Calculated properties

## D022 VAl3 (I4/mmm), Sn substituting for Al (site 2 of 2), 1 in 27
r2SCAN meta-GGA results
substitution energy: 1.3 eV

## rhombohedral Bi2Se3 (R-3m)
HSE06 + SOC results
undoped conductivity over relaxation time (300 K): 0.065 ×10¹⁸ per Ω m s
undoped conductivity over relaxation time (600 K): 0.53 ×10¹⁸ per Ω m s
undoped conductivity over relaxation time (900 K): 1.6 ×10¹⁸ per Ω m s

## VAu4 (C2/m)
r2SCAN meta-GGA results
density of states within about 0.4 eV of the Fermi level: 0.450 states/eV per atom
largest spin moment on one atom: 2.444 μB
experimental value: VAu4 (I4/m): ordered moment 1 μB (for V, pulsed-field magnetization)

## MnICl (P21/c)
r²SCAN+U+rVV10 shifted to the HSE06 gap results
refractive index at long wavelengths: 1.99
electronic permittivity: 3.96
refractive index at 589 nm: 2.05
birefringence at long wavelengths: 0.039
birefringence at 589 nm: 0.045
Abbe number: 24

## Ba3Y2O5F2 (I4/mmm)
r²SCAN shifted to the HSE06 gap results
refractive index at 589 nm (across c): 1.86
refractive index at 589 nm (along c): 1.84

## Sr2MgPt4Ge3 (P-4m2)
r2SCAN meta-GGA results
wavelength (dip in reflectance): 410 nm
reflectance (dip in reflectance): 36 %

## La2MgO4 (Cmce)
r2SCAN meta-GGA results
strongest infrared line: 201 cm-1
strongest infrared line's intensity: 1258 km/mol
total infrared intensity: 6102 km/mol
highest polar longitudinal frequency: 703 cm-1

## Mg6PdGa (I4/mmm)
r2SCAN meta-GGA results
nearest neighbours (Mg–Ga): 2.79 Å
nearest neighbours (Mg–Pd): 2.79 Å
nearest neighbours (Mg–Mg): 3.11 Å

## Fe(BF4)2 (C2/m)
r²SCAN+U+rVV10 results
elastic constant (C11): 36.4 GPa
elastic constant (C12): 12.0 GPa
elastic constant (C13): 19.9 GPa
elastic constant (C22): 20.8 GPa
elastic constant (C23): 22.9 GPa
elastic constant (C33): 92.6 GPa

## SrAs2O6 (P-31m), (10-10) surface, ending in half a plane of SrO2 over As, from the bulk band edges
HSE06 hybrid DFT results
surface electron affinity: 2.3 eV

## Au6Sn2Si (P21/c)
r2SCAN meta-GGA results
plasma frequency: 4.16 eV
rms Fermi velocity: 6.00 ×10⁵ m/s
resistivity times mean free path: 18.6 ×10⁻¹⁶ Ω m²
lowest plasma frequency: 4.00 eV
highest plasma frequency: 4.40 eV
resistivity times mean free path along best axis: 16.6 ×10⁻¹⁶ Ω m²

## TiTa5C4 (C2/m)
r2SCAN meta-GGA results
states at the Fermi level: 0.30 per eV per atom